First-principles data

At the r2SCAN level, Al1 As1 Ga2 Te3 in P1 shows an atomic volume of 29.1 Å^3/atom.

When unstrained Na1 O4 U1 (R-3m) is measured, the volume is 13.28 Å³/atom (diffraction). At the PBEsol level, Na1 O4 U1 in R3̄m (+3.6% biaxial strain in the (0001) plane) shows an atomic volume of 13.8 Å^3/atom.

At the r2SCAN level, C1 Ge1 Nb1 Ti1 in P6̄m2 shows an atomic volume of 13.8 Å^3/atom.

At the PBEsol level, CsCl-type CoSi in Pm-3m shows an atomic volume of 10.4 Å^3/atom.